eta-Mn3N2 (space group I4/mmm), at 300 K | r2SCAN meta-GGA (remark: metallic, and in good metals electrons carry most of the heat; the lattice part leaves out scattering by electrons, so may be too high) | carrier thermal conductivity LσT at 300 K calculated with PBEsol 12 W/(m·K) | κ_lat (a axis) 22 W/(m·K) | LTC along the b-axis 22 W/(m·K) | κL,c 19 W/(m·K)
langasite-type NbAl3Sr3Si2O14 | r2SCAN meta-GGA (remark: signs depend on the cell's orientation) | electronic contribution to the Pockels coefficient r11 0.36 pm/V | electronic contribution to the Pockels coefficient r41 0.00 pm/V
Hf2Pd3Cu3 (space group R32) | r2SCAN meta-GGA | mean atoms-in-molecules (AIM) basin volume for Hf 13.1 Å^3 | mean atoms-in-molecules (AIM) basin volume for Pd 17.8 Å^3 | mean atoms-in-molecules (AIM) basin volume for Cu 13.7 Å^3
GaNbO4 (space group Pnc2) | MS2 (remark: doubtful) | conduction-band effective mass 1.41 m_e
Ti2MoSi (space group P4/mmm) | r2SCAN meta-GGA | avg. Im ε_inter for λ from 800 to 2500 nm 33
LiFeF4 (space group C2/c) | HSE06 hybrid DFT | magnitude of the largest Fe magnetic moment within atomic spheres 4.11 μB
HfMgNa2Se4 (space group No. 10) | r²SCAN shifted to the HSE06 gap | real part of the refractive index for E ∥ b at 589 nm 2.39 | n (λ = 589 nm, E at 32° to c) 2.55 | n(589 nm) at 14° from the a axis 2.82
Be2Mn (space group No. 194) | r2SCAN meta-GGA | interband imaginary permittivity ε″ at 0.5 eV 70 | interband imaginary permittivity ε″ at 0.75 eV 50 | interband imaginary permittivity ε″ at 1 eV 43 | interband imaginary permittivity ε″ at 1.25 eV 36 | interband imaginary permittivity ε″ at 1.5 eV 30 | interband imaginary permittivity ε″ at 2 eV 19
CoPt4Be (space group P4/mmm) | r2SCAN meta-GGA | m(Co) 2.26 μB
Al2AuCu5 (space group No. 55) | r2SCAN meta-GGA | Cu 3d contribution to N(EF) in states per eV per Cu atom 0.096 | Au 5d contribution to N(EF) in states per eV per Au atom 0.093 | Al 3p contribution to N(EF) in states per eV per Al atom 0.49
Mn2CaF6 (space group No. 136), (101) surface | r²SCAN+U | specific surface energy 0.64 J m⁻²
W2O13P3 (space group No. 14) | r²SCAN+U | density of states effective mass for electrons 11 m_e | effective DOS Nc (T = 300 K) 9.5e+20 cm⁻³ | energy difference from the first conduction band to the next with the same spin 0.00 eV | mh 5.8 m_e | hole density-of-states effective mass 7.9 m_e | valence-band effective DOS at 300 K 5.6e+20 cm⁻³
trirutile CoSb2O6 | HSE06 hybrid DFT | computed band gap 1.87 eV [measured: optical gap = 1.82 eV (powder, UV-visible spectroscopy)]
MgCo4P8O28 (space group No. 1) | HSE06 hybrid DFT | magnitude of the largest Co magnetic moment within atomic spheres 3.14 μB | magnitude of the largest O magnetic moment within atomic spheres 0.39 μB
Ti2FeMnO6 (space group No. 1) | r²SCAN+U | B0 180 GPa
AlCuSc2 (space group No. 123), (100) surface, terminated by a half layer of CuAl over 2 Sc | r2SCAN meta-GGA | E_vac − EF 3.88 eV